Computed values

Q: What does r2SCAN+U give for the barium iron oxide Ba2FeO3 (P-3m1)?
A: The enthalpy of formation is -2.2 eV/atom.

Q: What does PBE give for the titanium vanadium iridium silicide Ti3V2Ir2Si (P-4m2)?
A: The cell volume per atom is 15 A^3/atom.

Measurements on CaAgAs (P-62m) find a volume of 21.32 Å³/atom (diffraction).
Q: What does PBE give for the calcium silver arsenide CaAgAs (P-62m)?
A: The cell volume per atom is 22 A^3/atom.

Q: What does r2SCAN+rVV10 give for Cs3BeH5 (I4/mcm)?
A: The computed energy gap is 3.0 eV.

Task: estimate the HSE06 result for Ba(BF4)F (P3).
Answer: computed direct gap E_g^dir 9.29 eV

Task: estimate the the Bethe-Salpeter equation (on r2SCAN's bands) result for Ti2O3(OH)2·2H2O (Pmn21).
Answer: BSE binding energy of the lowest singlet exciton 1.041 eV, splitting between the lowest singlet and the lowest bright exciton 91 meV, energy spacing from the lowest singlet exciton (S_1) to the first nondark one 1 meV and energy of the lowest singlet exciton relative to the lowest triplet 155.4 meV

Task: estimate the WC result for RhCuAl2 intermetallic (P3m1) (cell parameters taken from AgCuAl2) (remark: doubtful).
Answer: near-Fermi-level density of states (DOS, window half-width ≈ 0.2 eV) 0.518 states/eV per atom

Q: What does HSE06 give for the lead tin oxide PbSn5O6 (P4mm)?
A: The total magnetic moment per atom is 0.0 μB per atom.

Task: estimate the r2SCAN result for the nickel iridium hydride Ni3IrH (Pm-3m).
Answer: mass per unit volume 12.80 g/cm³, crystal binding energy relative to isolated atoms 4.58 eV/atom and electronic DOS g(E_F) 1.00 per eV per atom

Q: What does PBEsol give for W3Ag (Pm-3m) (remark: without LO-TO splitting)?
A: The highest optical phonon frequency at Γ is 214 cm^-1.

Q: What does r2SCAN+rVV10 give for lithium indium telluride (P3m1)?
A: The frequency of the lowest-lying optical mode is 44 cm^-1 and the wavenumber of the highest vibrational mode at the Brillouin zone center with TO–LO splitting is 369 cm^-1.

Q: What does r2SCAN+rVV10 give for AlHSe (P212121)?
A: The cell volume per atom is 16 A^3/atom.

Task: estimate the r2SCAN result for the iron oxide Fe5O8 (C2/m).
Answer: cell volume per atom 11 A^3/atom

Task: estimate the SevenNet-0 (machine-learned potential) result for TiV2CN2 (P-6m2).
Answer: min. optical phonon freq. at Γ (imag. as negative) 40.31 cm^-1

Q: What does r2SCAN give for CsK3Tl4O4 (P1)?
A: The enthalpy of formation is -1.1 eV/atom.

Q: What does the RPA on formation and cohesion (on PBEsol's orbitals) give for the calcium cobalt silicide CaCo2Si2 (I4/mmm)?
A: The cohesive energy E_coh from ACFDT-RPA is 4.29 eV/atom.